{"compound": "Hf2Mn3Ni", "space_group": "R-3m", "method": "DFT-r2SCAN", "maximum magnetic moment on an individual atom [μ_B]": 3.13, "net magnetization [T]": 0.97, "absolute value of the spin polarization at EF [%]": 8, "FM stabilisation energy against the most favourable competing order [meV per magnetic atom]": 14}
{"compound": "BaYNiO4", "space_group": "Pmmm", "method": "r2SCAN+U", "remark": "the magnetic order is undecided", "maximum magnetic moment on an individual atom [μ_B]": 1.44, "net magnetization [T]": 0.13, "absolute value of the spin polarization at EF [%]": 100, "FM stabilisation energy against the most favourable competing order [meV per magnetic atom]": 1}
{"compound": "Zn2MnWS6", "space_group": "P1", "method": "r2SCAN+rVV10", "maximum magnetic moment on an individual atom [μ_B]": 2.87, "net magnetization [T]": 0.00, "absolute value of the spin polarization at EF [%]": 0.00, "FM stabilisation energy against the most favourable competing order [meV per magnetic atom]": -21}
{"compound": "LaTi3O6", "space_group": "P63/mcm", "method": "r2SCAN+U", "maximum magnetic moment on an individual atom [μ_B]": 0.65, "net magnetization [T]": 0.00, "FM stabilisation energy against the most favourable competing order [meV per magnetic atom]": -1}
{"compound": "monoclinic PbBiMnO4", "space_group": "Pc, no. 7", "method": "r2SCAN+U", "maximum magnetic moment on an individual atom [μ_B]": 3.38, "net magnetization [T]": 0.41, "FM stabilisation energy against the most favourable competing order [meV per magnetic atom]": 3}
{"compound": "tetragonal Pb16Ti15VO48", "space_group": "I4/mmm, no. 139", "method": "r2SCANh", "remark": "the magnetic order is undecided", "maximum magnetic moment on an individual atom [μ_B]": 0.76, "net magnetization [T]": 0.01}
{"compound": "orthorhombic RuO2", "space_group": "Pbcn, no. 60", "method": "DFT-r2SCAN", "maximum magnetic moment on an individual atom [μ_B]": 0.78, "net magnetization [T]": 0.00, "absolute value of the spin polarization at EF [%]": 0.00, "FM stabilisation energy against the most favourable competing order [meV per magnetic atom]": -65}
{"compound": "orthorhombic ZnIrMoS4", "space_group": "Imm2, no. 44", "method": "DFT-r2SCAN", "maximum magnetic moment on an individual atom [μ_B]": 1.42, "net magnetization [T]": 0.00}
{"compound": "LiCoRuO4", "space_group": "P4122", "method": "r2SCAN+U", "maximum magnetic moment on an individual atom [μ_B]": 2.37, "net magnetization [T]": 0.00}
{"compound": "monoclinic CuMn2O5", "space_group": "C2/c, no. 15", "method": "r2SCAN+U+rVV10", "maximum magnetic moment on an individual atom [μ_B]": 2.59, "net magnetization [T]": 0.75, "FM stabilisation energy against the most favourable competing order [meV per magnetic atom]": -40}
{"compound": "trigonal PuCmFe4", "space_group": "P-3m1, no. 164", "method": "DFT-r2SCAN", "maximum magnetic moment on an individual atom [μ_B]": 7.22, "net magnetization [T]": 0.45, "absolute value of the spin polarization at EF [%]": 70, "FM stabilisation energy against the most favourable competing order [meV per magnetic atom]": -209}
{"compound": "olivine LiFePO4", "method": "r2SCAN+U", "maximum magnetic moment on an individual atom [μ_B]": 3.46, "net magnetization [T]": 0.00, "FM stabilisation energy against the most favourable competing order [meV per magnetic atom]": -13, "experiment": "ordered moment 3.8 μB (olivine, for Fe, neutron diffraction), saturation moment per atom 0.6286 μB (orthorhombic olivine, single crystal, in a saturating field, 5 K, pulsed-field magnetization)"}